Computed values

Ni4MgO8 [No. 166] | HSE | V/N: 10 Å³ per atom
PdPtCu4 [F-43m] | r²SCAN | V/N: 13 Å³ per atom
PtCu2Ag [No. 187] | mBEEF | V/N: 14 Å³ per atom
TaTiSi [No. 129] | HSE | V/N: 16 Å³ per atom
RbH3Se2O6 [No. 19] | HSEsol | V/N: 14 Å³ per atom [measured: volume = 13.84 Å³/atom (diffraction)]
full-Heusler BiAuSr2 | r2SCAN+rVV10 | V/N: 31 Å³ per atom
Be2Pb2S3Se [No. 160] | MACE-MPA-0+D3(BJ) (machine-learned potential) (remark: doubtful: it relaxed to a cell whose proportions differ from the given one's by over 8%) | V/N: 21 Å³ per atom
Ga4Ni8Sc3 [No. 225] | r²SCAN | V/N: 13 Å³ per atom
Ca2Pd [I4/mcm] | GGA-PBEsol | V/N: 26 Å³ per atom
barium zincate [No. 129] | r2SCAN0 | V/N: 15 Å³ per atom [measured: BaZnO2 (P3121): volume = 17.00 Å³/atom (diffraction)]
Ir5Pd5Ta2 [No. 13], 2/2 superlattice | r²SCAN | V/N: 15 Å³ per atom
MoLi2Te4 [No. 121], external pressure of 2 GPa | rev-vdW-DF2 | V/N: 29 Å³ per atom
Sc2PdRh [P4/mmm] | r²SCAN | V/N: 17 Å³ per atom
ScRhCuAl [F-43m] | r²SCAN | V/N: 15 Å³ per atom
Pt3Pd2Sr [No. 191] | r²SCAN | V/N: 19 Å³ per atom
Al3Au8Y3 [No. 12] | r²SCAN | V/N: 20 Å³ per atom